Calculations on SrMg2F6 (No. 162) with r2SCAN yield a volume of 13.6 Å³/atom.

Calculations on B2 MgAg (Pm-3m) with r2SCAN yield a volume of 17.9 Å³/atom. Experimentally, it has a volume of 16.85 Å³/atom (diffraction).

Calculations on GaAs (gallium arsenide) (pressurized to 6 GPa) with r2SCAN+rVV10 yield a volume of 21.1 Å³/atom. Experiment gives GaAs (F-43m) at ambient pressure a volume of 22.59 Å³/atom (diffraction).

Calculations on Sb2PoSe2 (No. 166) with rev-vdW-DF2 yield a volume of 29.6 Å³/atom.

With PET-OMat-S (machine-learned potential), we obtain for Ge18SnSi (No. 8) a volume of 24.3 Å³/atom.

With r2SCAN+rVV10, we obtain for Cu3Te2 (No. 99) a volume of 19.2 Å³/atom.

With PBE, we obtain for B2 VRu (Pm-3m) a volume of 13.6 Å³/atom. Experiment gives it a volume of 13.50 Å³/atom (diffraction).

With SevenNet-0 (machine-learned potential), we obtain for MgZnSn2O6 (No. 146) (pressurized to 8 GPa) a volume of 11.2 Å³/atom.

With r2SCAN+rVV10, we obtain for Na2HgS2 (No. 58) a volume of 24.5 Å³/atom.

With PBE, we obtain for VNbCO (No. 156) a volume of 10.3 Å³/atom.

With PW91, we obtain for rhombohedral barium titanate (No. 160) a volume of 13.4 Å³/atom. Experiment gives BaTiO3 (R3m) a volume of 12.83 Å³/atom (diffraction).

Calculations on hcp rhenium (No. 194) with r2SCAN yield a volume of 14.7 Å³/atom. When it is measured, the volume is 14.71 Å³/atom (diffraction).